Calculated properties

With r2SCAN+D3, we obtain for trigonal CuNI (space group P-3m1) a density of 4.40 g/cm³ and an energy above competing phases of 30 meV/atom.
Calculations on V2RuIr (space group I4/mmm) with DFT-PBE yield a volume of 13.8 Å³ per atom.
As measured, FeTiH2 (P2/m) has a volume of 7.78 Å³/atom (diffraction). Calculations on gamma-FeTiH2 (space group Cmmm) with DFT (r2SCAN) yield a volume of 7.7 Å³ per atom.
With r2SCAN with spin-orbit coupling, we obtain for orthorhombic AgRbTe (space group Pnma) a spin splitting at the valence edge in r2SCAN of 0.000 meV, a Rashba coefficient of the valence edge in r2SCAN of 0.00 eV Å, a spin splitting at the conduction edge in r2SCAN of 0.000 meV, a Rashba coefficient of the conduction edge in r2SCAN of 0.00 eV Å and a valley splitting of the valence edge in r2SCAN of 0.000 meV.
Experiment gives Ga2O3 (α (corundum), R-3c) at ambient pressure a smallest direct gap of 5.3 eV. Calculations on alpha-gallium oxide (space group R-3c) (at p = 6 GPa) with GLLB-SC yield a calculated smallest direct gap of 5.388 eV.
With DFT-PBEsol, we obtain for trigonal Ti4La4SrO15 (space group P-3c1) (remark: without LO-TO splitting) a highest zone-center phonon frequency of 776 cm⁻¹.
With DFT-PBEsol, we obtain for monoclinic TaRuO4 (space group P21/c) a largest spin moment on one atom of 0.466 μB.
Calculations on trigonal Be2BN (space group P-3m1) with DFT (r2SCAN) yield a net magnetic moment of 0.00 μB per atom.
With DFT-PBEsol, we obtain for orthorhombic ordered W0.5Mo0.5 (space group Cmmm) a resistivity at 300 K of 5.2 μΩ cm.
With DFT-PBEsol, we obtain for B2 InRh a density of states within about 0.2 eV of the Fermi level of 0.552 states/eV per atom, a mean Fermi velocity of 3.834 10⁵ m/s and a melting point of 1791 K.
With PET-OMAD-S (machine-learned potential), we obtain for Cd3HgS4 (space group Cm) a formation energy of -0.52 eV per atom.
When PtS (P42/mmc) is measured, the volume is 18.36 Å³/atom (diffraction). With DFT-PBEsol, we obtain for PtS (space group P42/mmc) a volume of 18.3 Å³ per atom.